Sn5Ba (space group P6/mmm); PBEsol+SOC; superconducting gap parameter Δ 0.50 meV; relative spread of the superconducting gap 38 %; London penetration depth λ_L 44 nm; coherence length in the superconducting state 220 nm; electronic specific heat coefficient γ including electron-phonon enhancement 11 mJ/(K² mol of formula units); electronic density of states N(E_F) for both spin directions 0.43 per eV per atom [measured: Sommerfeld coefficient 10.8 mJ/(mol K²) (roughly, down to 0.4 K, by relaxation calorimetry, on a single crystal)]